Simulation summary

compound & space group & lab value & functional & result \\
\hline
CoPtSn4 & R-3m & - & r²SCAN & energy above hull 14 meV/atom; cohesive energy 4.11 eV/atom; states at Fermi level 0.25 per eV per atom; unenhanced Sommerfeld coefficient 3.48 mJ/(mol K²); density 9.66 g/cm³; formation energy with spin-orbit coupling -0.194 eV/atom \\
tetragonal GaPt$_{9}$Mn$_{2}$ & No. 123 & - & r²SCAN & energy above hull 11 meV/atom; cohesive energy 5.53 eV/atom; states at Fermi level 0.75 per eV per atom; unenhanced Sommerfeld coefficient 21.1 mJ/(mol K²); density 17.92 g/cm³; formation energy with spin-orbit coupling -0.466 eV/atom \\
MoFe2 Laves phase & P63/mmc & - & r²SCAN & energy above hull 141 meV/atom; cohesive energy 4.85 eV/atom; states at Fermi level 0.70 per eV per atom; unenhanced Sommerfeld coefficient 4.92 mJ/(mol K²); density 8.81 g/cm³ \\
orthorhombic Ga$_{3}$Ir & No. 44 & Ga3Ir (P42/mnm): formation enthalpy -165 kJ/mol (298 K, direct synthesis calorimetry) & r²SCAN & energy above hull 80 meV/atom; cohesive energy 4.24 eV/atom; states at Fermi level 0.11 per eV per atom; unenhanced Sommerfeld coefficient 1.04 mJ/(mol K²); density 10.38 g/cm³; formation energy with spin-orbit coupling -0.314 eV/atom \\
tetragonal CuVGe$_{2}$ & No. 129 & - & r²SCAN & energy above hull 66 meV/atom; cohesive energy 4.18 eV/atom; states at Fermi level 0.30 per eV per atom; unenhanced Sommerfeld coefficient 2.84 mJ/(mol K²); density 7.75 g/cm³ \\
orthorhombic Pt$_{2}$MnTa & No. 47 & - & r²SCAN & energy above hull 56 meV/atom; cohesive energy 6.31 eV/atom; states at Fermi level 0.41 per eV per atom; unenhanced Sommerfeld coefficient 3.92 mJ/(mol K²); density 16.85 g/cm³; formation energy with spin-orbit coupling -0.659 eV/atom \\
cubic Nb$_{3}$YBa$_{4}$O$_{12}$ & No. 229 & - & r²SCAN & energy above hull 29 meV/atom; cohesive energy 6.51 eV/atom; states at Fermi level 0.29 per eV per atom; unenhanced Sommerfeld coefficient 13.8 mJ/(mol K²); density 6.35 g/cm³ \\
orthorhombic CoSrN & No. 62 & - & r²SCAN & energy above hull 31 meV/atom; cohesive energy 4.33 eV/atom; states at Fermi level 0.24 per eV per atom; unenhanced Sommerfeld coefficient 1.68 mJ/(mol K²); density 4.87 g/cm³ \\